DFT results

* C2H2F3KO4S (P21/c): r2SCAN+rVV10 exfoliation energy without relaxing the layer 10.3 meV/Å², layer spacing in the crystal 11.04 Å, shortest contact between layers 2.53 Å
* ScZrPt6 (R-3m): DFT (r2SCAN) net moment 0.00 μB/atom
* Al4SiC4 (P63mc): DFT (r2SCAN) (remark: signs depend on the cell's orientation) electrons' part of the Pockels coefficient (r33) 0.66 pm/V, electrons' part of the Pockels coefficient (r13) 0.03 pm/V, electrons' part of the Pockels coefficient (r51) 0.03 pm/V
* FeCo5Pt12 (Cmmm): DFT (r2SCAN) states at Fermi level with spin-orbit coupling 0.59 per eV per atom, cohesive energy with spin-orbit coupling 5.14 eV/atom
* EuTaO4 (P2/c): DFT (r2SCAN) nearest neighbours (Ta–O) 1.87 Å, nearest neighbours (Eu–O) 2.34 Å
* Ba2SnGeN (P21/m): r2SCAN+rVV10 field gradient Vzz (N) 3.61 ×10²¹ V/m², field gradient's asymmetry (N) 0.50, quadrupole coupling size (N) 1.79 MHz, highest NQR line (N) 1.56 MHz
* La5Se6 (C2/m): r2SCAN+rVV10 states at the Fermi level per eV per atom of its element (La 5d) 0.81, states at the Fermi level per eV per atom of its element (La 4f) 0.15, states at the Fermi level per eV per atom of its element (Se 4p) 0.064
* Li3NpBr8 (C2/m): hybrid DFT (HSE06) computed least direct gap 0.97 eV
* α-SnSe (Pnma), (011) surface, ending in Se over Sn, from the bulk band edges: r2SCAN+rVV10 surface electron affinity 4.09 eV; vs experiment: SnSe (orthorhombic (GeS-type, Pnma)): surface electron affinity 4.03 eV ((100) face, photoemission plus optical absorption)
* KReH2Br8 (P-1): r2SCAN+rVV10 Curie Weiss temperature 151 K
* Nd3CuGeS7 (P63): DFT (r2SCAN) (remark: 4f levels left out) energy above hull 0.0 meV/atom, density 5.00 g/cm³; vs experiment: density 5.123 g/cm³ (hexagonal, calculated from X-ray cell)
* ordered Sr3.5Ca0.5PtO6 (R32), for T = 300 K: DFT (r2SCAN) lattice thermal conductivity 4.0 W/(m K), isotopically pure lattice thermal conductivity 4.0 W/(m K), lattice thermal conductivity in 100 nm grains 2.9 W/(m K), lattice thermal diffusivity 1.7 mm²/s, isochoric heat capacity 2.37 MJ/(m³ K), heat capacity weighted anharmonic linewidth percent of frequency 1.8
* K3AgU2S6 (C2/m): r2SCAN+rVV10 sizes of spin moments (with spin-orbit coupling, U) 1.79 μB, net spin moment (with spin-orbit coupling) 3.76 μB per formula unit
* ZnHgO2 (C2/c), -3% biaxial strain in the (001) plane: DFT (r2SCAN) lowest optical phonon at the zone centre (negative if imaginary) 42.95 cm⁻¹
* Ti3Zn2Cd (Cmmm): DFT (PBEsol) lowest optical phonon at the zone centre (negative if imaginary) 119.5 cm⁻¹
* ScZrPt4Si2 (Amm2): DFT (r2SCAN) states at Fermi level with spin-orbit coupling 0.29 per eV per atom, cohesive energy with spin-orbit coupling 6.10 eV/atom
* Ba2SeS (R-3m), N on S's site, in the growth that favours it most: r2SCAN+rVV10 with HSE06 band edges formation energy with Fermi level in mid gap 1.66 eV
* defect chalcopyrite HgAl2Se4, for T = 300 K: DFT (r2SCAN) lattice thermal conductivity 2.1 W/(m K), isotopically pure lattice thermal conductivity 2.1 W/(m K), lattice thermal conductivity in 100 nm grains 1.1 W/(m K), lattice thermal diffusivity 1.4 mm²/s, isochoric heat capacity 1.46 MJ/(m³ K), heat capacity weighted anharmonic linewidth percent of frequency 2.1
* Nb2VB4 (Immm): DFT (r2SCAN) field gradient Vzz (Nb) -3.04 ×10²¹ V/m², field gradient's asymmetry (Nb) 0.82, quadrupole coupling size (Nb) 23.6 MHz, highest NQR line (Nb) 3.70 MHz, field gradient Vzz (V) -3.44 ×10²¹ V/m², field gradient's asymmetry (V) 0.51
* Ag7SeS2F2 (Imm2): DFT (r2SCAN) colour CIELAB (L*) 54, colour CIELAB (a*) -2, colour CIELAB (b*) -6, colour CIELAB (C*) 7
* Li2CN2 (I4/mmm): the RPA on formation and cohesion (on r2SCAN's orbitals) cohesive energy by the RPA 4.60 eV per atom, formation energy by the RPA -0.70 eV per atom
* Sc3Zr2S8 (C2/m): DFT (r2SCAN) volume 21.7 Å³/atom
* Y4ZrZn5 (P4/mmm): DFT (r2SCAN) field gradient Vzz (Zr) 4.79 ×10²¹ V/m², field gradient's asymmetry (Zr) 0.00, quadrupole coupling size (Zr) 20.4 MHz, highest NQR line (Zr) 6.12 MHz
* La2Co2Ga2N (C2/m): DFT (r2SCAN) quadrupole coupling size (Co) 24.2 MHz, highest NQR line (Co) 5.04 MHz, field gradient Vzz (Ga) 6.46 ×10²¹ V/m², field gradient's asymmetry (Ga) 0.78, quadrupole coupling size (Ga) 26.7 MHz, highest NQR line (Ga) 14.6 MHz
* CaAl2O(BO3)2 (R-3c), n-type carriers: r2SCAN with spin–orbit coupling Seebeck coefficient at 900 K (doping 1e+18 per cm³) -555 μV/K, Seebeck coefficient at 900 K (doping 1e+19 per cm³) -358 μV/K, Seebeck coefficient at 900 K (doping 1e+20 per cm³) -172 μV/K
* Sr6ZrO8 (Fm-3m): hybrid DFT (HSE06) computed band gap 5.30 eV
* matsubaraite (Sr4Ti5Si4O22) (C2/m): DFT (r2SCAN) energy of formation -3.31 eV/atom
* tetragonal Ba2OTe (001)/monoclinic HfZrO4 (001) [ferroelectric hafnia (100)] interface: r2SCAN+rVV10 with HSE06 band edges valence offset (film less substrate) 2.79 eV, conduction offset (film less substrate) -0.52 eV
* CaCr2(P2O7)2 (P1): r2SCAN+U nearest neighbours (P–O) 1.47 Å, nearest neighbours (Cr–O) 1.95 Å, nearest neighbours (Ca–O) 2.18 Å
* Fe5Co (P4/mmm): DFT (r2SCAN) absorption of a small sphere in water (400 to 700 nm) 14 μm²/μm³, absorption of a small sphere in water (700 to 1350 nm) 6.0 μm²/μm³
* La3Pd4Al7 (C2/m): DFT (r2SCAN) nearest neighbours (Pd–Al) 2.51 Å, nearest neighbours (La–Pd) 2.97 Å
* ZrTaMn4 (R3m): DFT (r2SCAN) sizes of spin moments (with spin-orbit coupling, Zr) 0.41 μB, sizes of spin moments (with spin-orbit coupling, Ta) 0.66 μB, net spin moment (with spin-orbit coupling) 4.64 μB per formula unit